Within PBEsol + SOC, hexagonal LaPd4Sn2Y (P-6m2, No. 187) is found to have a SC gap of 0.034 meV, a London magnetic penetration depth of 50 nm, a coherence length of 2400 nm, an electronic specific heat coefficient γ including electron-phonon enhancement of 15 mJ/(K² mol of formula units), a total density of states at EF (spin up + spin down) of 0.55 per eV per atom and a ħΩ_p of 4.7 eV.
Within r2SCAN, orthorhombic As2HfS2Zr (Imm2, No. 44) is found to have an average volume per atom of 19.1 Å³ per atom.
The (101) surface of Rb2TeAt6 (I4/m) (6.7 Å film) was studied in HSEsol, where its conduction band minimum below the vacuum level equals 4.06 eV.
Within HSE06, Li3SrNbN3 (R-3) is found to have a calculated Eg (direct) of 3.25 eV and a calculated SOC-corrected band gap of 3.23 eV.
Within r²SCAN+rVV10, monoclinic CaSe4Sn3 (Pm, No. 6) is found to have an elastic modulus c44 of 12.2 GPa, an elastic modulus c55 of 11.3 GPa, an elastic modulus c66 of 47.3 GPa, an elastic modulus c15 of -1.9 GPa, an elastic modulus c25 of -2.6 GPa and an elastic modulus c35 of -7.0 GPa.
orthorhombic NbRh (Pmma, No. 51) was studied in r2SCAN, where its absorption cross section per particle volume (C_abs/V) for a small sphere immersed in water, 400 to 700 nm equals 10 μm²/μm³ and its absorption cross section per particle volume (C_abs/V) for a small sphere immersed in water, 700 to 1350 nm equals 3.9 μm²/μm³.
L10 GaMn was studied in r2SCAN, where its frequency-pressure slope of the highest phonon mode equals 5.4 cm-1/GPa, its −d ln ω_max/d ln V equals 2.37, its minimum phonon Gruneisen parameter with a low-frequency cutoff of 50 cm-1 equals 1.97 and its incompressibility equals 100 GPa.
Within r2SCAN, the (100) surface plane of tetragonal Fe4Ge2Y (P42/mnm, No. 136) (Ge-terminated, with Fe beneath) is found to have a m_loc of the uppermost Fe sites of 2.81 μB.
amorphous La59Ta31Zr5Te5 oxide was studied in r²SCAN+rVV10 (remark: a learned potential made the glass), where its harmonic specific heat at 500 K equals 0.364 kJ/(kg K) and its harmonic specific heat at 600 K equals 0.374 kJ/(kg K).
monoclinic BO8PPb4 (P21/c, No. 14) was studied in r2SCAN, where its formation energy relative to the convex hull equals 0.0 meV atom⁻¹, its cohesive energy per atom equals 5.01 eV atom⁻¹, its D_calc equals 7.72 g cm⁻³ and its ΔEf with SOC equals -1.809 eV atom⁻¹.
Within AM05, NaO2F2 (C2/m) is found to have an enthalpy of formation of -1.11 eV atom⁻¹.
Mg3PN (Pnma) was studied in r2SCAN, where its hole mass along the a-axis equals 0.38 m_e, its c-axis hole mass mh,c equals 0.84 m_e and its m*h,b equals 0.95 m_e.
trigonal GaInTe2 (P3m1, No. 156) was studied in r²SCAN+rVV10, where its average volume per atom equals 33.0 Å³ per atom.
Within r2SCAN, triclinic Al2O5Zr (P-1, No. 2) is found to have an average volume per atom of 11.7 Å³ per atom.
Within r2SCAN, tetragonal Ge3La2Ni4Zn (P4mm, No. 99) (remark: the magnetic order is undecided) is found to have a maximum on-site magnetic moment of 0.44 μB, a spontaneous magnetization of 0.07 T, an abs((N_↑ − N_↓)/(N_↑ + N_↓)) at EF of 12 % and an energy of the lowest non-ferromagnetic order relative to the ferromagnetic state of 0.0 meV per magnetic atom.
In2GaAlTe4 (C2) was studied in r2SCAN, where its electron effective mass equals 0.33 m_e.
huanzalaite (magnesium wolframate) (at 600 K) was studied in r2SCAN, where its median phonon mean free path for heat conduction equals 11 nm, its v_median of heat-carrying phonons equals 2.9 km s⁻¹ and its median relaxation time of heat-carrying phonons equals 3.7 ps.
Within r2SCAN, MnCo2Pd (P4mm) (at 3 GPa) (remark: without LO-TO splitting) is found to have a highest phonon wavenumber at q = 0 (without LO–TO splitting) of 271 1/cm.
rhombohedral Br6EuNa3 (R3, No. 146) was studied in r²SCAN+rVV10, where its enthalpy of formation equals -1.79 eV atom⁻¹.
Within HSE06, ottemannite (ditin trisulfide) (Pnma, No. 62) is found to have an a of 9.270 angstrom, a b-axis lattice constant of 3.741 angstrom, a cell length c of 14.61 angstrom, a D_calc of 4.375 g cm⁻³, an average nearest-neighbour interatomic distance of 2.552 angstrom and a shortest S–neighbor distance in the first coordination shell of 2.512 angstrom. Experimentally, Sn2S3 (Pnma) has a = 8.878, b = 3.751, c = 14.02 Å (diffraction, on the paper's own axes) and a density of 4.87 g/cm³ (ottemannite, synthetic).
The (01-11) surface plane of trigonal BBaCuS7Si2 (P31, No. 144) was studied in r2SCAN (remark: may be polar), where its surface energy per unit area equals 0.46 J/m2.
ScGa4AlSb6 (P3m1) was studied in PBEsol, where its average volume per atom equals 29.6 Å³ per atom.
Within r2SCAN, monoclinic Cu3SSe2TaTe (Cm, No. 8) is found to have an elastic modulus c11 of 68.0 GPa, an elastic modulus c12 of 28.1 GPa, an elastic modulus c13 of 18.5 GPa, an elastic modulus c22 of 70.2 GPa, an elastic modulus c23 of 19.9 GPa and an elastic modulus c33 of 82.0 GPa.
Electron transport in orthorhombic CdO2Rb2 (Pbcn, No. 60) was studied in HSE06 + SOC, where its 300 K Seebeck coefficient when doped to 1e+18 carriers per cubic centimeter equals -370 μV K⁻¹, its 300 K Seebeck coefficient when doped to 1e+19 carriers per cubic centimeter equals -183 μV K⁻¹ and its 300 K Seebeck coefficient when doped to 1e+20 carriers per cubic centimeter equals -53 μV K⁻¹.
Within r2SCAN, tetragonal CoPZr4 (P4/mcc, No. 124) is found to have a Zr 4d projected DOS at the Fermi level (states/eV per Zr atom) of 0.92, a Co 3d projected DOS at the Fermi level (states/eV per Co atom) of 0.69 and a P 3p projected DOS at the Fermi level (states/eV per P atom) of 0.16.
InGa2AlN2As2 (Pm) was studied in PBEsol, where its incompressibility equals 99 GPa.
Within r2SCAN, Y4RhIr3 (P4/mmm) is found to have an on-site magnetic moment m_Rh of -0.07 μB.
triclinic Nd(NO3)3·6H2O (P-1, No. 2) was studied in HSE06 (remark: 4f levels left out), where its calculated bandgap equals 5.36 eV.
Within r²SCAN + SOC, holes in Ba2PtO3 (Immm) (remark: The undoped crystal's own electrons and holes change the coefficient by 10 μV/K or more up to 10¹⁸ per cm³ at 300 K, up to 10²⁰ at 600 K and up to 10²⁰ at 900 K, and the second set's often at heavier doping and lower temperature too. Those values, of which some even have their sign reversed, hang on the gap, and on giving electrons and holes the same relaxation time. r2SCAN usually makes a gap too narrow. HSE06 gives these bands a gap of 1.71 eV) is found to have a 900 K Seebeck coefficient when doped to 1e+18 carriers per cubic centimeter of -227 μV K⁻¹, a 900 K Seebeck coefficient when doped to 1e+19 carriers per cubic centimeter of -204 μV K⁻¹, a 900 K Seebeck coefficient when doped to 1e+20 carriers per cubic centimeter of 79 μV K⁻¹ and a 900 K Seebeck coefficient when doped to 1e+21 carriers per cubic centimeter of 167 μV K⁻¹.
Nb2AlC on ZnO(000-1) was studied in r2SCAN, where its interfacial energy γ equals -4.09 J/m2.
Within SCAN, cubic CdNi4Sc (F-43m, No. 216) is found to have a density of electronic states g(E) within roughly 0.2 eV on either side of the Fermi level of 0.616 states/eV per atom.
Within r2SCAN, a neutral Cu-site vacancy (V_{Cu}) in epsilon-Cu3Sn (Cmcm, No. 63) (site 8g at 0.25 0.88 0.25, Cu-rich) is found to have a defect formation energy of 0.27 eV.